Task: estimate the r2SCAN, from the optical spectrum result for Ba3Nb16O23 (space group Cmmm).
Answer: ωp,intra 2.09 eV

Task: estimate the r2SCAN, from the optical spectrum result for δ-NbN.
Answer: ωp,intra 10.01 eV
In the lab, NbN (Fm-3m) shows a plasma energy of 10.6 eV (film, ellipsometry).

Task: estimate the r2SCAN+rVV10, from the optical spectrum result for K2PtSn2 (space group Cmmm).
Answer: ωp,intra 2.88 eV

Q: What does PBEsol, from the optical spectrum give for Ca2Cu3ZnSi4 (space group P-4m2) (wavelength: 555, thickness: 10)?
A: The ωp,intra is 5.09 eV.

Q: What does PBEsol, from the optical spectrum give for Mg2PdGa (space group P63/mmc) (wavelength: 633, thickness: 10)?
A: The ωp,intra is 5.92 eV.

Q: What does r2SCAN+rVV10, from the optical spectrum give for LuIrSn (space group P-62m)?
A: The ωp,intra is 3.84 eV.

Q: What does r2SCAN, from the optical spectrum give for cubic perovskite SrNbO3?
A: The ωp,intra is 4.81 eV.

Q: What does r2SCAN+rVV10, from the optical spectrum give for CaC2-type YC2?
A: The ωp,intra is 7.02 eV.